DFT results

Al2FeO4 (space group No. 141) was studied in GW (G0W0@r2SCAN), where its calculated energy gap equals 3.4 eV. Within BEEF-vdW, BiIn5Ag2Ni2 (space group No. 156) is found to have a calculated energy gap of 0.0 eV. Within HSE, Zn2SnO4 (space group P4122) is found to have a calculated energy gap of 3.3 eV. Cu3SrBa2O6 (space group No. 12) was studied in HSE, where its calculated energy gap equals 0.0 eV. Al2BeSiN4 (space group No. 121) was studied in HSE, where its calculated energy gap equals 4.7 eV. Tl2Pb3NpSe6 (space group C2/m) was studied in r2SCAN+rVV10, where its calculated energy gap equals 0.8 eV. Within HSE, GaAgSe2 (space group No. 122) (same cell size and shape as AgGaS2) is found to have a calculated energy gap of 1.9 eV. In the lab, unstrained GaAgSe2 (I-42d) shows a band gap of 1.83 eV. Within r²SCAN, Sn2Pd4Ca (space group No. 140) is found to have a calculated energy gap of 0.0 eV. Within r²SCAN, Th2H2Se3 (space group No. 71) is found to have a calculated energy gap of 1.1 eV. V3MgLi6O3H6F23 (space group No. 146) (start: r²SCAN) was studied in GW (G0W0@r2SCAN), where its calculated energy gap equals 9.1 eV. Within GGA-PBEsol, double perovskite TaYSr2O6 is found to have a calculated energy gap of 3.9 eV. In experiments on TaYSr2O6 (P21/c), the optical gap is 4.7 eV (at room temperature, from the onset of optical absorption). Within HSE, Sn2Ti2Bi4BaO15 (space group No. 36) is found to have a calculated energy gap of 3.6 eV. Ce4N2SCl (space group P2/m) was studied in HSE, where its calculated energy gap equals 0.0 eV. Within GGA-PBEsol, TiPdPr2O7 (space group No. 74) (remark: 4f levels left out) is found to have a calculated energy gap of 0.7 eV. Within HSE, ScNaS2 (space group No. 166) is found to have a calculated energy gap of 2.7 eV. Within HSE, Cd2SrRb3Cl9 (space group No. 164) is found to have a calculated energy gap of 4.7 eV. orthorhombic MoF6 (ε_[001] = +1.5%, uniaxial) was studied in r2SCAN+D3(BJ), where its calculated energy gap equals 4.4 eV. MnNa3Cs3Cl8 (space group No. 166) was studied in HSE, where its calculated energy gap equals 4.9 eV. Within GW (G0W0@r2SCAN), ordered Mg0.5Zn0.5F2 (space group No. 30) is found to have a calculated energy gap of 9.6 eV. ThCs2Te3 (space group No. 12) was studied in r2SCAN+rVV10, where its calculated energy gap equals 2.3 eV. Within HSE, V4La11O26 (space group No. 2) is found to have a calculated energy gap of 0.1 eV. Within r²SCAN, La8O3N4 (space group No. 12) is found to have a calculated energy gap of 0.0 eV. Within DFT-LDA, ZrCuAg (space group P4/nmm) is found to have a calculated energy gap of 0.0 eV. Within HSE, a (11-20) film of HfTiNi2 (about 8 Å thick (on the ordered crystal's own axes), with Co for the outermost Ni) is found to have a calculated energy gap of 0.0 eV.